compound, symmetry, case, expt., functional, result
SrMn2O3, Immm, element: O, -, "harmonic phonons (r2SCAN+U, with PBEsol+U's Born charges)", "first phononic bandgap edge ratio f_upper/f_lower from r2SCAN+U (1 when there is no gap) 1.06; zero-point energy (r2SCAN+U) 48.8 meV atom⁻¹; S_vib (298 K, r2SCAN+U) 149.4 J/(mol K); harmonic isochoric heat capacity at 298 K from r2SCAN with a Hubbard U correction 128.4 J/(mol K); average phonon frequency of O (r2SCAN+U) 348 cm-1; mean force constant of the oxygen sublattice at the r²SCAN+U level 130 N/m"
ilmenite-type MnTiO3, -, -, "standard entropy 104.9 J/(mol K) (298.15 K, evaluated compilation), heat capacity 99.8 J/(mol K) (298 K)", "harmonic phonons (r2SCAN+U, with PBEsol+U's Born charges)", "first phononic bandgap edge ratio f_upper/f_lower from r2SCAN+U (1 when there is no gap) 1; zero-point energy (r2SCAN+U) 66.7 meV atom⁻¹; S_vib (298 K, r2SCAN+U) 90.0 J/(mol K); harmonic isochoric heat capacity at 298 K from r2SCAN with a Hubbard U correction 95.5 J/(mol K)"
spinel Mg2SiO4, -, -, "standard entropy 81.7 J/(mol K) (ringwoodite, 298 K)", "r2SCAN+U, harmonic", "first phononic bandgap edge ratio f_upper/f_lower from r2SCAN+U (1 when there is no gap) 1.26; zero-point energy (r2SCAN+U) 89.4 meV atom⁻¹; S_vib (298 K, r2SCAN+U) 81.9 J/(mol K)"
Ca2AgNi2V2O8(AsO4), P21/c, -, -, "harmonic phonons (r2SCAN+U, with PBEsol+U's Born charges)", "first phononic bandgap edge ratio f_upper/f_lower from r2SCAN+U (1 when there is no gap) 1.03; zero-point energy (r2SCAN+U) 68.1 meV atom⁻¹; S_vib (298 K, r2SCAN+U) 418 J/(mol K); harmonic isochoric heat capacity at 298 K from r2SCAN with a Hubbard U correction 378 J/(mol K)"
CrTi2O5, P-1, -, -, "harmonic phonons (r2SCAN+U, with PBEsol+U's Born charges)", "first phononic bandgap edge ratio f_upper/f_lower from r2SCAN+U (1 when there is no gap) 1; zero-point energy (r2SCAN+U) 74.5 meV atom⁻¹; S_vib (298 K, r2SCAN+U) 120.0 J/(mol K); harmonic isochoric heat capacity at 298 K from r2SCAN with a Hubbard U correction 145.6 J/(mol K)"
manganochromite (MnCr2O4), -, element: Cr, -, "harmonic phonons (r2SCAN+U, with PBEsol+U's Born charges)", "first phononic bandgap edge ratio f_upper/f_lower from r2SCAN+U (1 when there is no gap) 1.02; zero-point energy (r2SCAN+U) 73.8 meV atom⁻¹; S_vib (298 K, r2SCAN+U) 107.1 J/(mol K); harmonic isochoric heat capacity at 298 K from r2SCAN with a Hubbard U correction 127.4 J/(mol K); average vibrational frequency of Cr atoms (r2SCAN+U) 325 cm-1; mean force constant of the chromium sublattice at the r²SCAN+U level 377 N/m"
Li3Ti2O5, C2/m, -, -, "harmonic phonons (r2SCAN+U, with PBEsol+U's Born charges)", "first phononic bandgap edge ratio f_upper/f_lower from r2SCAN+U (1 when there is no gap) 1; zero-point energy (r2SCAN+U) 72.0 meV atom⁻¹; S_vib (298 K, r2SCAN+U) 151 J/(mol K); harmonic isochoric heat capacity at 298 K from r2SCAN with a Hubbard U correction 186 J/(mol K); r2SCAN+U lattice heat capacity per unit volume at 298 K in the harmonic approximation 3.52 MJ/(m³·K)"
Bi2NiO6, P42/mnm, -, -, "r2SCAN+U, harmonic", "first phononic bandgap edge ratio f_upper/f_lower from r2SCAN+U (1 when there is no gap) 1.32; zero-point energy (r2SCAN+U) 61.2 meV atom⁻¹; S_vib (298 K, r2SCAN+U) 191.7 J/(mol K)"